Q: What does r2SCAN+U and HSE06 give for Sr2BiFeO6 (space group P21/c)?
A: The static dielectric constant is 23.2.

Q: What does r²SCAN give for ScSbO4 (space group P2_1/c)?
A: The ∂E_g/∂p is 43.5 meV/GPa, the computed band gap volume deformation potential is -8.38 eV, the computed change in the smallest direct energy gap per unit volumetric strain is -8.38 eV and the bulk modulus of elasticity is 193 GPa.

Q: What does r²SCAN give for Ti2FeNi (space group P4/mmm)?
A: The principal EFG component V_zz at the Ni site is -0.59 ×10²¹ V/m², the EFG asymmetry parameter η at the Ni site is 0.00, the absolute value of eQV_zz/h at the nickel nucleus is 2.30 MHz and the highest zero-field quadrupole resonance frequency of the Ni nuclei is 1.15 MHz.

Q: What does r2SCAN+U give for Li4CrSnO6 (space group C2)?
A: The m* of holes at 6° from the normal to (100) is 1.9 m_e, the m_h* (6° from c) is 3.4 m_e and the hole effective mass along the b axis is 16 m_e.

Task: estimate the r²SCAN result for MnCu4ZnInGa (space group P4/mmm) (remark: doubtful: it includes the strain energy of another functional's geometry).
Answer: E_f -0.05 eV/atom

Q: What does r2SCAN+rVV10 give for CaTl2Bi (space group P4/mmm)?
A: The cell volume per atom is 29.3 Å³/atom.

Q: What does r2SCAN+U give for Rb2LiVCl6 (space group C2/m)?
A: The mean Rb Bader volume is 27.9 Å3, the mean Li Bader volume is 3.6 Å3, the mean V Bader volume is 9.2 Å3 and the mean Cl Bader volume is 30.5 Å3.

Task: estimate the r²SCAN result for the (310) surface of SrCo4B4 (space group P42/n).
Answer: WF 3.71 eV

Task: estimate the PET-MAD-S 1.6 (machine-learned potential) result for Sc2AlN3 (space group C2/m).
Answer: lowest zone-centre optic mode frequency (negative when imaginary) 109.0 cm-1

Q: What does r2SCAN+rVV10 give for AsS (space group Pbcn)?
A: The bulk modulus B_0 is 24 GPa.
Experimentally, AsS (P21/c) has a bulk modulus of 8.1 GPa (energy-dispersive X-ray diffraction).

Q: What does r2SCAN+U give for EuCoTeO6 (space group P-31c)?
A: The absolute local spin moment on Eu including SOC is 5.97 μ_B.

Q: What does r²SCAN give for the Nd10Au3As8O10(101) surface (space group I4/m) (Nd termination above O, As, O, Nd and Nd)?
A: The WF is 3.25 eV.